DFT results

Crystal  Symmetry  Case  Functional  Remark  Result  measured
Cd3SnTe5  P1  (1-10) surface  r²SCAN+rVV10  -  surface energy σ 0.44 J m⁻²  -
Hf2Zr3TaN6  C2/m  -  r²SCAN  -  hafnium 5d density of states at the Fermi energy per eV per hafnium atom 0.38; zirconium 4d density of states at the Fermi energy per eV per zirconium atom 0.60; tantalum 5d density of states at the Fermi energy per eV per tantalum atom 0.78; nitrogen 2p density of states at the Fermi energy per eV per nitrogen atom 0.12  -
SnSi7  P-4m2  -  GGA-PBEsol  -  lowest optical phonon frequency at Γ (imaginary shown as negative) 70.52 cm^-1; orientation-averaged phonon thermal conductivity at 300 K 35.85 W/(m·K); κ$_{L}$ (⊥ c, 300 K) 42.67 W/(m·K); c-axis lattice thermal conductivity at 300 K 22.22 W/(m·K); mean phonon thermal conductivity κ$_{ph}$ at 300 K, excluding phonon-isotope scattering 38.53 W/(m·K)  -
tetragonal Ni$_{6}$AlSi (nickel aluminum silicide)  P4/mmm, No. 123  -  r²SCAN  -  bare conduction-electron plasma energy E$_{p}$ 4.52 eV; lowest of the three principal unscreened plasma energies 3.74 eV; lowest plasmon energy ħω_pl 19.44 eV; plasmonic figure of merit −ε′/ε″ at 633 nm 0.48; solar absorptance at zero transmittance 36 %; fraction of daylight transmitted by a 10-nm-thick film 26 %  -
Cu-Zn-Al compound Cu$_{5}$Zn$_{2}$Al  -  slab model of the (100) surface, about 7 Å thick ({110} on the underlying tetragonal axes)  HSE  -  electron work function 4.29 eV  -
Cu2MnAl Heusler alloy  Fm-3m  -  r²SCAN+rVV10  -  spin magnetic moment of Mn 3.71 Bohr magnetons  ordered moment = 3.7 μB (for Mn, 77 K, neutron diffraction)
Ag3SnP7  P21/m  -  HSE  -  calculated direct band gap 1.23 eV; bandgap calculated with spin–orbit coupling (SOC) 1.09 eV; calculated E$_{g}$^dir (with SOC) 1.22 eV  -
β-MgSO$_{4}$  -  -  r²SCAN shifted to the HSE06 gap  -  long-wavelength index of refraction 1.58; optical dielectric constant 2.49; real refractive index (589 nm) 1.59; birefringence in the long-wavelength limit 0.021; optical anisotropy Δn (589 nm) 0.022; Abbe number 91  MgSO4 (phase not stated): refractive index = 1.56 (293 K)
rhombohedral Tl$_{3}$Rh$_{3}$NpS$_{8}$ (thallium rhodium neptunium sulfide)  R$\bar{3}$m, No. 166  -  r²SCAN  -  nearest-neighbour bond length d(Rh–S) 2.39 Å; nearest-neighbour bond length d(Np–S) 2.66 Å; nearest-neighbour bond length d(Tl–S) 3.16 Å  -
LiBGeS4  I-4  I-4 order with 78% unlike pairs  MS1  doubtful: it includes the strain energy of another functional's geometry  formation energy per atom -0.65 eV/atom  -
hexagonal CuZnAs (copper zinc arsenide)  P6$_{3}$mc, No. 186  -  SOGGA  without LO-TO splitting  top zone-centre optical mode 242 cm^-1  -
monoclinic ScBrI$_{2}$  C2/m, No. 12  -  r²SCAN+D3(BJ)  -  lowest optical phonon frequency at Γ (imaginary shown as negative) 33.12 cm^-1  -
monoclinic SrAs$_{2}$P  C2/m, No. 12  -  HSE  -  calculated VBM–CBM gap 0.14 eV  -
monoclinic Mg$_{2}$NbPd$_{3}$Sb$_{3}$ (magnesium niobium palladium antimonide)  Cc, No. 9  -  r²SCAN  -  principal EFG component V$_{zz}$ at the Nb site -1.55 ×10²¹ V/m²; EFG asymmetry parameter η at the Nb site 0.33; absolute value of the nuclear quadrupole coupling constant of niobium 12.0 MHz; highest NQR transition frequency for Nb 1.98 MHz  -
orthorhombic V$_{3}$Cr$_{3}$Ge$_{2}$ (vanadium chromium germanide)  Pmm2, No. 25  +1.5% shear strain between [010] and [001]  r²SCAN  -  mean nearest-neighbor separation 2.372 Å; shortest bond length from V to its first coordination sphere 2.306 Å; d$_{max}$ from V to its first coordination shell 2.859 Å  -
cubic ZnMnFe$_{4}$O$_{8}$ (zinc manganese iron oxide)  F$\bar{4}$3m, No. 216  -  HSE  -  optical dielectric constant 5.04; optical refractive index 2.24; birefringence δ 0.000; reflectance in the transparent region below the gap 0.147; α$_{e}$ 21.0 Å³ per formula unit  -